Computed values

formula	symmetry	theory	result	observed
CsRbSnCl6	F-43m, cubic	DFT-HSE06	calculated direct band gap 3.914 eV	-
LuPd2Au	I4/mmm, tetragonal	phonons alone in r2SCAN, at 300 K	electron λ_mfp (300 K, r2SCAN) 28.3 nm	-
SrSm2S2F4	I4/mmm, tetragonal	DFT-r2SCAN	equilibrium crystal shape (ECS) elongation 1.05; flatness of the crystal's equilibrium form 1; percentage of total facet area from the dominant form in the equilibrium morphology 30 %; Wulff-averaged surface energy 0.70 J m-2; formation energy of a 5-nanometer particle -3.557 eV per atom; sphericity (Wulff construction) 0.95	-
FeWO4Br	Imm2, orthorhombic	r2SCAN+U+rVV10	volume per atom 18 Å^3/atom	-
rock-salt BaS	Fm-3m	DFT-r2SCAN	length of lattice vector a 6.422 Å; theoretical density 4.248 g/cm³; avg. NN distance r_NN 3.211 Å; shortest S–neighbor distance in the first coordination shell 3.211 Å; maximum first-shell bond length around sulfur 3.211 Å	a = 6.39 Å (rock salt), density = 4.25 g/cm³
BeSnF4	P2/c, monoclinic	rev-vdW-DF2	energy cost of exfoliation per unit area (ΔE_exf) 20.8 meV Å⁻²	-
Ca2FeGaO6	P21/c, monoclinic	DFT-PBE	volume per atom 11 Å^3/atom	-
CsCl-type CsI	Pm-3m	DFT-PBEsol	volume per atom 46 Å^3/atom	volume = 47.62 Å³/atom (diffraction)